Computed values

* ScMnPd₂ (space group Fm3̄m): DFT-r2SCAN plasma frequency 6.66 eV, Fermi velocity vF (rms) 7.27 ×10⁵ m/s, ρλ 8.23 ×10⁻¹⁶ Ω m², transport spin polarisation -3 %
* AlNpO₃ (space group R3̄c): r²SCAN+U mean Bader basin volume V_Bader of Al 3.0 Å³, mean Bader basin volume V_Bader of Np 16.8 Å³, mean Bader basin volume V_Bader of O 11.1 Å³
* ordered Zr₀.₇₅Hf₀.₂₅O₂ (space group Pmm2), +3% shear deformation between [100] and [010]: DFT-r2SCAN me* 0.85 mₑ
* CaAl₂B₂O₇ (space group R3̄c): DFT-PBEsol (remark: doubtful) hole effective mass (harmonic mean over directions) 4.411 mₑ
* SrCa₂IrO₆ (space group P2₁/c): DFT-r2SCAN E above hull 72 meV atom⁻¹, cohesive energy 5.31 eV per atom, crystallographic density Dx 5.55 g/cm^3, formation energy with SOC -2.302 eV per atom
* RbKPuCl6 (space group Cc): r²SCAN+U minimum Pu–Cl interatomic distance 2.60 Å, minimum K–Cl interatomic distance 3.22 Å, minimum Rb–Cl interatomic distance 3.31 Å
* CoNi2Mn (space group R-3m): DFT-r2SCAN formation energy from the elements 0.03 eV per atom
* cubic spinel CdCr₂O₄: PBE+D3 theoretical band gap 1.33 eV
* Sr3Ru2O9 (space group P-1): DFT-r2SCAN relative change in magnetic moment per unit volumetric strain, (dM/M)/(dV/V) 0.01, bulk modulus 33.1 GPa
* Sc₄RuPd₂In (space group R3̄m): DFT-r2SCAN plasma frequency 4.67 eV, Fermi velocity vF (rms) 5.20 ×10⁵ m/s, ρλ 12.3 ×10⁻¹⁶ Ω m², min. plasma freq. 4.54 eV, ħω_p (max) 4.73 eV, resistivity × MFP along the best axis 12.0 ×10⁻¹⁶ Ω m²
* Mg₅PdAg₄ (space group P4/mmm): DFT-r2SCAN density of states at the Fermi level 0.30 per eV per atom
* Ca₂LaTaN₄ (space group Pmn2₁): DFT-r2SCAN (remark: signs depend on the cell's orientation) electro-optical coefficient r33 -4.88 pm/V, electro-optical coefficient r23 2.49 pm/V, electro-optical coefficient r13 2.14 pm/V, electro-optical coefficient r42 1.13 pm/V, electro-optical coefficient r51 0.94 pm/V
* MgPb4SSe4 (space group I4/m), +1% biaxial strain in the (001) plane, other dimensions held: PET-OMAD-S (machine-learned potential) elastic strain energy 2.187 meV atom⁻¹, mean in-plane normal stress in the tension-positive convention 1.281 GPa
* Sr₂AgZn (space group Amm2): MACE-MPA-0 (machine-learned potential) lowest q = 0 optical phonon frequency ν_opt (minus sign if imaginary) 75.59 cm⁻¹
* Ca₆Au₅P (space group Cmmm): DFT-r2SCAN imaginary part of the interband dielectric function at 3 eV 5.6, imaginary part of the interband dielectric function at 5 eV 5.7
* TlYGeS₄ (space group P2₁/m): r²SCAN+rVV10 formation energy from the elements -1.18 eV per atom
* MoO3 (space group Pc), at 600 K: DFT-r2SCAN 50% quantile of the κL-weighted phonon frequency distribution for a 100 nm grain size 92 cm⁻¹, 90% quantile of the κL-weighted phonon frequency distribution for a 100 nm grain size 381 cm⁻¹
* Sn₂PtS₆ (space group P3̄m1): HSE06+D3(BJ) theoretical band gap 1.52 eV
* Ag3TaTe4 (space group P-43m), holes: HSE06 with spin–orbit coupling (S²σ/τ)_max at T = 300 K 6.6 ×10¹⁰ W/(m K² s), (S²σ/τ)_max at T = 600 K 21 ×10¹⁰ W/(m K² s), (S²σ/τ)_max at T = 900 K 35 ×10¹⁰ W/(m K² s)
* B2 PdIn: DFT-r2SCAN superconducting energy gap 0.085 meV, London length λL 30 nm, SC coherence length (ξ) 2000 nm, phonon-enhanced Sommerfeld coefficient 2.1 mJ/(K² mol of formula units), density of states at the Fermi level for both spins 0.31 per eV per atom, unscreened plasma frequency 8.0 eV
* Mn₂Ni₃P (space group R3̄m): DFT-r2SCAN imaginary part of the interband dielectric function at 3 eV 15, imaginary part of the interband dielectric function at 5 eV 6.6
* Sr₂CdH₆ (space group I4/mmm): TPSSh atomic volume 12.8 Å3/atom
* (100)-oriented baddeleyite-type NbON surface (space group P2₁/c), top layer O, then Nb: DFT-r2SCAN vertical relaxation of surface oxygen (negative towards the centre of the slab) -0.05 Å
* BP (space group Fmm2): rVV10 maximum phonon frequency at Γ (simulation cell) 949.3 cm⁻¹
* VRh₆Al (space group P4/mmm): DFT-r2SCAN unscreened Drude plasma frequency ħω_p 4.76 eV, lowest principal unscreened plasma frequency 4.65 eV, lowest plasmon frequency 21.76 eV, localized surface plasmon resonance quality factor −ε1/ε2 at 633 nm 0.47, solar absorptance αs (opaque) 27 %, T_vis of a 10 nm film 8 %
* FrRb₂F₃ (space group Immm): r²SCAN with spin–orbit coupling spin splitting of the valence band 0.00 meV, k-linear spin-splitting coefficient of the valence band 0.00 eV Å, CB spin splitting 0.00 meV, linear spin-splitting coefficient of the conduction band 0.00 eV Å
* SnPtS₄ (space group C2/m): SCAN+rVV10 (remark: doubtful) hole effective mass (harmonic mean over directions) 0.626 mₑ
* VCl3 (space group P-31m), neutral Cu interstitial, 24-atom cell: DFT-r2SCAN theoretical maximum gap around the Fermi energy 1.293 eV, theoretical HOMO-LUMO energy gap ΔEHL 0.000 eV [expt.: VCl3 (R-3): band gap = 2.08 eV (film, 1 layer, 4.3 K, scanning tunnelling spectroscopy)]
* tetragonal SrZrO3 (space group I4/mcm), O vacancy, site 4a at 0 0 0.25, in the growth that favours it most: r²SCAN with HSE06 band edges (remark: further charges may be stable; The perfect crystal gains by a distortion that a defect or a carrier set off in another calculation, so it is probably unstable at 0 K, and these numbers are for the undistorted form) formation energy (charge +2, Fermi level at VBM) -6.95 eV, formation energy (charge +1, Fermi level at VBM) -3.27 eV, formation energy (charge 0, Fermi level at VBM) 1.04 eV
* MgZnHgO3 (space group P2/m), +1% uniaxial strain along [001]: MS2 theoretical Eg (direct) 1.085 eV
* RbPO₃ (space group P2₁/c): r²SCAN with spin–orbit coupling band gap Eg including spin-orbit coupling (r2SCAN) 5.70 eV
* Bi₂(SeO₃)₂(SeO₄) (space group C2/c), Cl-for-O substitution, 8f site at (0.21, 0.4, 0.02): r²SCAN with HSE06 band edges zero-phonon line energy E_ZPL for capture of an electron by the defect with charge +1 2.51 eV, lattice reorganization energy λ (e⁻ capture, initial q = +1) 1.54 eV, average phonon energy ⟨ħω⟩ for electron trapping at a defect of charge +1 39 meV, classical electron capture barrier ΔEb (initial charge +1) 0.15 eV, PL peak position for radiative electron capture by the +1 charge state 0.97 eV, full width at half maximum of the emission band at 300 K for electron capture at charge +1 0.72 eV